Within r²SCAN+rVV10, Rb2S3 (space group Cmc21, orthorhombic) is found to have a C44 of 9.0 GPa, a C55 of 12.8 GPa and a C66 of 13.9 GPa.

Within r²SCAN+rVV10, LiCl (space group I-43d, cubic) is found to have a V/N of 19.6 A^3/atom. Measurements on LiCl (Fm-3m) find a volume of 17.00 Å³/atom (diffraction).

Within r2SCAN, ordered Mg2Sn0.75Ge0.25 (space group Pm-3m, cubic) is found to have a ⟨q_Bader⟩(Mg) of 1.53 e, a ⟨q_Bader⟩(Sn) of -3.05 e and a ⟨q_Bader⟩(Ge) of -3.05 e.

Within PET-MAD-S 1.6 (machine-learned potential), ZnAlInS2Te2 (space group C2, monoclinic) (remark: without LO-TO splitting) is found to have an ω_max(Γ) of 425 1/cm.